First-principles data

crystal, space group, case, functional, remark, result, expt.
CsKO3Pb, Cmcm, -, r²SCAN, -, distance between the nearest lead and oxygen atoms 2.04 Å; distance between the nearest potassium and oxygen atoms 2.56 Å; distance between the nearest cesium and oxygen atoms 3.11 Å, -
Mg3MnTe4, P-4m2, -, r2SCAN+rVV10, -, B/G ratio 3.08; longitudinal sound velocity 3.74 km/s; transverse wave speed cT 1.78 km/s; vm 2.00 km/s; Debye characteristic temperature 186 K; lower limit of lattice thermal conductivity 0.40 W/(m·K), -
BaCsP, F-43m, -, WC, -, strong-absorption onset (α = 10 μm⁻¹) 1.643 eV; reflectivity at 589 nm 33.77 %; real refractive index (589 nm) 3.301; optical constant k at λ = 589 nm 1.198; real refractive index (193 nm) 0.908; optical constant k at λ = 193 nm 1.201, -
BrClSc2Te2, Cm, -, r2SCAN+rVV10+SOC, doubtful, me* 1.44 m₀, -
MgAl2SnAs4, I-42m, -, r²SCAN, -, cell volume per atom 25 Å3/atom, -
copper antimony disulfide, C2/c, -, r2SCAN+rVV10, -, average Bader volume of Cu 21.0 Å3; average Bader volume of Sb 25.5 Å3; average Bader volume of S 27.9 Å3, -
SrInAlS4, Cmcm, -, r2SCAN+rVV10, -, formation energy per atom -1.4 eV per atom, -
P6/mmm BaAg5(0001) on P-6m2 WN(0001), -, -, r2SCAN+rVV10, -, work of separation W_sep 3.28 J/m^2; closest atomic contact across the interface 2.83 Å; contact potential difference Φ(BaAg5) − Φ(WN) -1.05 eV, -
HfMn2O6Sn, R3, -, r2SCAN+U, -, elastic stiffness constant C15 -2.7 GPa, -
As2Ba3Br3PSr3, Cm, -, GGA-PBEsol, -, lowest optical phonon frequency at Γ (imaginary shown as negative) 60.74 cm^-1, -
BrI3Mg2, C2/m, -, r2SCAN+rVV10, -, electron effective mass along the b axis 0.38 m₀; electron effective mass along a direction 5° from [001] 0.44 m₀; me* (5° from a*) 0.63 m₀, -
FLiNiO, Pmc2_1, -, r2SCAN+U, -, cell volume per atom 9 Å3/atom, -
As2CuTm, P4/nmm, -, r²SCAN, -, interband ε2 averaged over 800–2500 nm 16, -
Br2Cl2In2Pb, C2/m, -, r2SCAN+rVV10, -, exfoliation energy (E_exf) 15.8 meV/Å²; exfoliation energy 81 meV atom⁻¹; rigid-layer exfoliation energy 19.2 meV/Å², -
MnGa4, Im-3m, -, rSCAN, -, electronic DOS in a window of about ±0.4 eV centered on the Fermi energy 0.244 states/eV per atom; maximum local spin moment 1.860 μ_B, "ordered moment 0.8 μB (cubic PtHg4 type, for Mn, 1.5 K, neutron powder diffraction)"
lanthanum oxytelluride, I4/mmm, temp. 600 K, r²SCAN, -, lattice thermal conductivity 3.5 W/(m·K); isotope-pure lattice thermal conductivity (LTC) 3.6 W/(m·K); phonon thermal conductivity κph in grains of size 100 nm 2.9 W/(m·K); lattice thermal diffusivity αL 2.0 mm²/s; isochoric volumetric heat capacity 1.79 MJ/(m³ K); heat-capacity-weighted phonon–phonon linewidth in per cent of frequency 3.7, -